BaSi2O5 (Pnma): calculated and measured properties

Thermal expansion at 300 K: lab: 14.1 10⁻⁶/K | calculated: r2SCAN meta-GGA 12 10⁻⁶/K
Formation energy: lab: -2553.1 kJ/mol, or -3.3076 eV/atom (formation enthalpy, 298 K); -609 kcal/mol, or -3.301 eV/atom (formation enthalpy, 298 K); -585.5 kcal/mol, or -3.174 eV/atom (formation enthalpy, 298 K); -2553 kJ/mol, or -3.307 eV/atom (formation enthalpy, 298 K, calorimetry) | calculated: RPBE -2.777 eV/atom; HSEsol -3.125 eV/atom; DFT (PBEsol) -2.993 eV/atom; r2SCAN meta-GGA -3.175 eV/atom; HSE06 hybrid DFT -3.053 eV/atom; DFT (PBE) -2.92 eV/atom; r2SCAN+D3 -3.205 eV/atom; HSE06+D3 -3.117 eV/atom; DFT-LDA -3.255 eV/atom; PBE0 -3.065 eV/atom; r2SCAN+D4 -3.208 eV/atom; PBE+D3 -2.976 eV/atom; r2SCAN0 -3.241 eV/atom; B3LYP -3.177 eV/atom
Heat capacity at 300 K: lab: 133.8 J/(mol K) (heat capacity, 296.43 K) | calculated: r2SCAN meta-GGA 134.4 J/(K mol BaSi2O5)
Static dielectric constant: lab: 6.7 (polycrystal, 92% dense, Hakki-Coleman resonator) | calculated: B3LYP 8.25; HSEsol 7.81; r2SCAN+D4 7.52; r2SCAN+D3 7.46; r2SCAN+rVV10 7.38; r2SCAN meta-GGA 7.68; DFT (PBE) 8.89; r2SCANh 7.55; r2SCAN0 7.37; revPBE 9.65; DFT-LDA 7.83; DFT (PBEsol) 8.4; PBE0 8.12; HSE06 hybrid DFT 8.22
Density: lab: 3.7 g/cm³ (sanbornite (β, orthorhombic)) | calculated: r2SCAN meta-GGA 3.76 g/cm³; r2SCAN+rVV10 3.83 g/cm³; HSE06 hybrid DFT 3.72 g/cm³
Volume: lab: 15.05 Å³/atom (diffraction); 15.05 Å³/atom (diffraction) | calculated: HSE06+D3 14.66 Å³/atom; r2SCANh 15.05 Å³/atom; HSE06 hybrid DFT 15.26 Å³/atom; PBE0 15.24 Å³/atom; DFT-LDA 14.37 Å³/atom; DFT (PBEsol) 14.95 Å³/atom; BLYP 16.16 Å³/atom; DFT (PBE) 15.62 Å³/atom; revPBE 16.15 Å³/atom; B3LYP 15.7 Å³/atom; r2SCAN0 14.95 Å³/atom; RPBE 16.32 Å³/atom; r2SCAN+rVV10 14.84 Å³/atom; r2SCAN meta-GGA 15.11 Å³/atom